Q: What does DFT-HSE06 give for the (001) surface of NaCdSb (Pnma) (ending in Na over Sb, from the bulk band edges)?
A: The E_vac − E_CBM is 2.85 eV.

Q: What does DFT-r2SCAN give for a (110)-oriented surface of monoclinic ordered NaCl0.8Br0.2 (#12) (3.8-Å-thick slab)?
A: The E_vac − E_CBM is 1.95 eV.

Task: estimate the DFT-HSE06 result for a (101)-oriented surface of triclinic Cr2Na2O7 (#2) (O termination above NaO2, from the bulk band edges).
Answer: E_vac − E_CBM 4.46 eV

Task: estimate the DFT-r2SCAN result for the (100) surface of TlAgSe (Pnma) (ending in half a plane of Tl over AgSe, AgSe and 2 Tl, from the bulk band edges).
Answer: E_vac − E_CBM 3.22 eV

Q: What does DFT-PBEsol give for a (001)-oriented surface of orthorhombic AuCs3Ge4 (#59) (12.2-Å-thick slab)?
A: The E_vac − E_CBM is 2.40 eV.

Task: estimate the DFT-r2SCAN result for a (010)-oriented surface of orthorhombic MnCu2GeSe4 (2 Se termination above 2 Cu, from the bulk band edges).
Answer: E_vac − E_CBM 4.52 eV

Task: estimate the r²SCAN+rVV10 result for a (11-1)-oriented surface of monoclinic K3BAs2 (#15) (K termination above As, from the bulk band edges).
Answer: E_vac − E_CBM 1.36 eV

Q: What does DFT-HSE06 give for a (100)-oriented surface of monoclinic CoTi2O10P2 (#14) (a half-occupied layer of Co termination above O, from the bulk band edges)?
A: The E_vac − E_CBM is 3.89 eV.

Task: estimate the DFT-r2SCAN result for the (20-1) surface of monoclinic GaAlO3 (C2/m) (ending in half a plane of Al over 2 O, from the bulk band edges).
Answer: E_vac − E_CBM 3.68 eV

Q: What does DFT-HSE06 give for a (111)-oriented surface of half-Heusler SnPdHf (#216) (Hf termination above Pd, from the bulk band edges)?
A: The E_vac − E_CBM is 3.24 eV.

Q: What does DFT-HSE06 give for a (101)-oriented surface of Rh2O3(II)-type Al2O3 (O termination above Al, from the bulk band edges)?
A: The E_vac − E_CBM is 0.98 eV.
In experiments on Al2O3 (phase not stated), the surface electron affinity is 1 eV.

Q: What does DFT-HSE06 give for a (10-2)-oriented surface of monoclinic C14H10Li2O6 (#14) (H termination above H and 2 C, from the bulk band edges)?
A: The E_vac − E_CBM is 3.76 eV.

Q: What does DFT-HSE06 give for a (111)-oriented surface of monoclinic YOF (#14) (F termination above O, from the bulk band edges)?
A: The E_vac − E_CBM is 0.68 eV.

Task: estimate the DFT-r2SCAN result for the (001) surface of Ca2AlTaO6 (P21/c) (ending in Ca2O2 over 2 O, from the bulk band edges).
Answer: E_vac − E_CBM 0.10 eV

Task: estimate the r²SCAN+rVV10 result for a (110)-oriented surface of cubic K3SbSe3 (#198) (Se termination above K, from the bulk band edges).
Answer: E_vac − E_CBM 2.51 eV

Task: estimate the DFT-r2SCAN result for a (010)-oriented surface of orthorhombic HfAgF5 (#71) (F termination above AgHfF3, from the bulk band edges).
Answer: E_vac − E_CBM 4.02 eV

Task: estimate the DFT-r2SCAN result for a (100)-oriented surface of orthorhombic BaSi2 (Ba termination above Si, from the bulk band edges).
Answer: E_vac − E_CBM 1.87 eV
Measurements on BaSi2 (Pnma) find a surface electron affinity of 3.2 eV (film).

Q: What does DFT-HSE06 give for a (001)-oriented surface of monoclinic C4H4BrCsN2O3 (#14) (H termination above O, from the bulk band edges)?
A: The E_vac − E_CBM is 2.18 eV.

Task: estimate the DFT-HSE06 result for a (103)-oriented surface of tetragonal SnMgCu2Te4 (#82) (Sn termination above Te, from the bulk band edges).
Answer: E_vac − E_CBM 4.63 eV

Q: What does DFT-HSE06 give for a (110)-oriented surface of tetragonal ordered AgIn0.5Al0.5Te2 (#82) (Te termination above AgIn, from the bulk band edges)?
A: The E_vac − E_CBM is 4.04 eV.

Q: What does r²SCAN+U give for a (100)-oriented surface of monoclinic VInF4 (#15) (a half-occupied layer of In termination above F, from the bulk band edges)?
A: The E_vac − E_CBM is 3.80 eV.

Q: What does r²SCAN+rVV10 give for a (010)-oriented surface of monoclinic C8H10Cl2MnN4O2 (#15) (2 Cl termination above 4 H (out of C2H4N2), 2 H, 2 O (out of MnC2H2O2), MnC2H2 (out of MnC2H2O2), C2N2 (out of C2H4N2) and 2 C, from the bulk band edges)?
A: The E_vac − E_CBM is 4.49 eV.

Q: What does DFT-r2SCAN give for the (001) surface of MnGa2Se4 (I-4) (ending in half a plane of Ga over 2 Se, from the bulk band edges)?
A: The E_vac − E_CBM is 3.78 eV.

Q: What does DFT-r2SCAN give for the (11-20) surface of LiNbO3-type ZnTiO3 (R3c) (ending in 2 O over O, from the bulk band edges)?
A: The E_vac − E_CBM is 4.07 eV.

Q: What does DFT-PBEsol give for the (11-20) surface of LiCaGaF6 (P312) (10.2 Å film)?
A: The E_vac − E_CBM is 3.20 eV.

Q: What does DFT-HSE06 give for a (001)-oriented surface of monoclinic ordered GeSe0.25S0.75 (#6) (Se termination above Ge, from the bulk band edges)?
A: The E_vac − E_CBM is 3.87 eV.

Task: estimate the r²SCAN+rVV10 result for the (10-2) surface of RbBiSiS4 (P21/c) (ending in Bi over 2 S, from the bulk band edges).
Answer: E_vac − E_CBM 3.42 eV

Q: What does DFT-r2SCAN give for a (001)-oriented surface of orthorhombic Gd2GeO5 (#62) (O termination above Gd, from the bulk band edges)?
A: The E_vac − E_CBM is 1.63 eV.

Task: estimate the r²SCAN+D3(BJ)-ATM result for a (010)-oriented surface of double perovskite OsScCa2O6 (8.4-Å-thick slab) (remark: not the ground state).
Answer: E_vac − E_CBM 4.13 eV

Task: estimate the r²SCAN+rVV10 result for the (001) surface of Ba2HfS2Se2 (I4/mmm) (16.2 Å film).
Answer: E_vac − E_CBM 3.93 eV

Q: What does DFT-HSE06 give for the (10-1) surface of C17H9Cl2NO3Pb (P-1) (ending in HCl (out of C2OH2Cl) over H (out of CH2), CH (out of CH2), C2OH (out of C2OH2Cl) and C, from the bulk band edges)?
A: The E_vac − E_CBM is 4.32 eV.

Task: estimate the DFT-HSE06 result for a (010)-oriented surface of orthorhombic SrO2 (#62) (SrO2 termination above SrO2, from the bulk band edges).
Answer: E_vac − E_CBM 0.55 eV